Laboratory data

compound	cell volume V (experimental) [Å³]
Ge2Sb2Te5 (trigonal, P-3m1, Z = 1, single crystal)	267
Mn3GeC (I4/mcm, 20 atoms per cell, diffraction)	234
Fe2C7S2O7 (Pnma, Z = 4, diffraction)	1230
FeSn2 (CuAl2 type, I4/mcm, Z = 4, X-ray diffraction)	224
BaGe4O9 (P321, 42 atoms per cell, X-ray powder diffraction)	553
Be5Pd (C15, F-43m, Z = 4, ordered)	214
In2Au (Fm-3m, Z = 4, diffraction)	275
Zr5Si4 (tetragonal, P41212, 36 atoms per cell, X-ray diffraction)	660
Li7VN4 (P42/nmc, 24 atoms per cell, diffraction)	223
Pb3CO5 (Pnma, Z = 8, diffraction)	1160
ErB4Rh4 (I41/acd, Z = 8, diffraction)	824
NaMo6Se8 (R-3, hexagonal axes, Z = 3, 300 K, diffraction)	930
CuS (covellite, P63/mmc, 12 atoms per cell)	198
KYbO2 (α-NaFeO2 type, R-3m, hexagonal axes, 12 atoms per cell)	183
EuCuSb (hexagonal ABC-type layered, P63/mmc, Z = 2, single crystal, 300 K, single-crystal X-ray diffraction)	151
Fe5Si3 (Mn5Si3 type, P63/mcm, 16 atoms per cell)	186
Ga2Pu (AlB2 type, P6/mmm, Z = 1)	64
C20H12N4NiS8 (P-1, Z = 1, 293 K, diffraction)	591
SrVO3 (Pm-3m, Z = 1, powder X-ray diffraction)	57
CuInS2 (tetragonal, I-42d, Z = 4)	336
LuCrO4 (I41/amd, Z = 4, diffraction)	306
SnSb2Te4 (R-3m, hexagonal axes, Z = 3, diffraction)	671
CaB6 (Pm-3m, 7 atoms per cell)	72
MgCr2S4 (Fd-3m, Z = 8, powder XRD)	1030